Calculations on Ti₂YSi₄ (Immm) with r2SCAN yield a R(450 nm) of 43 %, a R(550 nm) of 49 %, a R(633 nm) of 54 % and a R(650 nm) of 55 %.

With phonons alone in PBEsol, at 300 K, we obtain for Ti₄MgN₅ (I4/m) an electron mean free path at 300 K of 5.9 nm.

With r2SCAN, we obtain for GaIn₃Pt₂Ca₂ (Cm) an unscreened Drude plasma energy of 4.77 eV, an unscreened plasma energy (minimum over polarisation directions) of 3.93 eV, a lowest volume plasmon energy Ep of 12.47 eV, a −Re(ε)/Im(ε) at a wavelength of 633 nm of 0.17, a solar absorptance of an opaque sample of 41 % and a VLT (10 nm film) of 29 %.

With r²SCAN+rVV10, we obtain for Fm-3m TiN(100) on Pbam PbZrO3(001) (remark: this method failed a lab check: work of separation) a work of separation (WoS) of 2.45 J m-2.

With r2SCAN, we obtain for InPd₃Mg₂ (P-3m1) a per-atom electron population of the occupied Pd(4d) states of 9.5, a normalized first moment of the occupied Pd 4d projected density of states about EF of -3.22 eV, a per-atom electron population of the occupied In(5s) states of 1.2, a normalized first moment of the occupied In 5s projected density of states about EF of -6.42 eV, a per-atom electron population of the occupied In(5p) states of 2.6 and a normalized first moment of the occupied In 5p projected density of states about EF of -3.27 eV.

Calculations on SiSe2 (P-3m1) with optB86b-vdW yield a volume of 21.7 Å³ per atom. As measured, SiSe2 (Ibam) has a volume of 28.28 Å³/atom (diffraction).

Calculations on Ga3AlP2As2 (P3m1) with PBEsol (remark: doubtful) yield a static dielectric constant κ of 12.9.

Calculations on BeBa₂O₃ (Cmce) with r2SCAN yield a c-axis electron effective mass of 0.66 m0, an effective electron mass in the a direction of 0.78 m0 and an electron effective mass along [010] of 1.0 m0.

With r2SCAN, we obtain for Hf₆C₅ (C2/m) a shear modulus G of 166 GPa, a Young's modulus of 394 GPa, a Poisson ratio of 0.19, a density ρ of 12.5 g/cm3, an incompressibility K of 209 GPa and an elastic anisotropy index Aᵁ of 0.01.

With Boltzmann equation in r²SCAN, we obtain for Re₂WZrN₆ (C2) (temperature: 300) a mean fractional phonon linewidth at T = 300 K from r²SCAN Boltzmann transport calculations of 0.26 % and an off-diagonal fraction κOD/κL at 300 K (BTE, r2SCAN) of 0.17 %.

With HSE06, we obtain for H₃OCl (R3m) a computed band gap of 6.82 eV.

With r2SCAN, we obtain for PbLiPO₄ (Pna2₁) a c-axis electron effective mass of 0.49 m0 and an effective electron mass in the a direction of 0.74 m0.

With r2SCAN, we obtain for Nb2Co2InSb (I-42d) a shortest Co–Sb bond length of 2.52 angstrom, a shortest Nb–Co bond length of 2.54 angstrom and a shortest Co–In bond length of 2.61 angstrom.

Calculations on SnTi₂Sr₃O₉ (P-3m1) with r²SCAN+D3(BJ)-ATM yield a volume of 12.3 Å³ per atom.

Calculations on spurrite (Ca₅Si₂O₁₁C) with r2SCAN yield a me* at 2° from c of 0.64 m0, an effective mass of electrons at an angle of 2° to the normal of the (100) plane of 0.77 m0 and an electron effective mass along [010] of 0.78 m0.

Calculations on GaIr₂BaGe (I4mm) with r2SCAN yield a volume of 20.8 Å³ per atom.